We ran hybrid DFT (HSE06) on Sr5Pa5O18 (space group P-1) and found that its calculated band gap is 0.4 eV.

When LuSe5 (space group Cmcm) (at 1.5 GPa) is calculated with vdW-DF-C09, the calculated band gap is 0.0 eV.

When Ra2PoBr2 (space group P-3m1) is calculated with hybrid DFT (HSE06), the calculated band gap is 3.1 eV.

We ran DFT (PBEsol) on ordered Sc0.75Ga0.25N (space group Cmmm) and found that its calculated band gap is 0.4 eV.

We ran hybrid DFT (HSE06) on the (100) facet of NbW2Mo8 (space group C2/m) (11.2 Å film) and found that its calculated band gap is 0.0 eV.

When Ge2SiSe6 (space group C2/c) is calculated with hybrid DFT (HSE06), the calculated band gap is 2.0 eV.

We ran GW (G₀W₀@r2SCAN) on 1T-ZrS2 and found that its calculated band gap is 1.9 eV. When it is measured, the band gap is 1.68 eV (1T octahedral layered).

When CaZrNbVO8 (space group I-4m2) is calculated with BEEF-vdW, the calculated band gap is 3.0 eV.

When LaAgSn2(P2S6)2 (space group P1) is calculated with hybrid DFT (HSE06), the calculated band gap is 2.7 eV.

We ran hybrid DFT (HSE06) on MnFeAu4Ga2 (space group P4/mmm) (on the lattice of MnFePt4Ga2) and found that its calculated band gap is 0.0 eV.

We ran DFT (r2SCAN) on Ba2La2CoTe2O12 (space group R-3) and found that its calculated band gap is 1.7 eV.

We ran hybrid DFT (HSE06) on Cu2ZnO4 (space group Fd-3m) and found that its calculated band gap is 1.7 eV.